Calculated properties

ordered In0.25Ga0.75P (Pm, monoclinic), pressure: 6 GPa / r2SCAN / volume: 20.2 Å³/atom
manganese silicide Mn3Si (Pmmn, orthorhombic) / PBEsol (remark: doubtful) / volume: 10.9 Å³/atom [lab value: Mn3Si (Fm-3m): volume 11.67 Å³/atom (diffraction)]
yttrium platinum sulfide Y2Pt2S7 (Fd-3m, cubic) / r2SCAN / volume: 20.5 Å³/atom
Tl2BaTiF8 (P2/m) / r2SCAN / volume: 18.5 Å³/atom
intermetallic Ag9Pt (Pmmm, orthorhombic) / PBEsol / volume: 16.4 Å³/atom
EuPd5 (P6/mmm), +1% biaxial strain in the (0001) plane / PBEsol / volume: 17.9 Å³/atom
Cd4PbSTe4 (R3m, rhombohedral) / r2SCAN / volume: 35.1 Å³/atom
HfSe1.259S0.741 (P-3m1, trigonal), random-alloy phase / r2SCAN+rVV10 / volume: 24.3 Å³/atom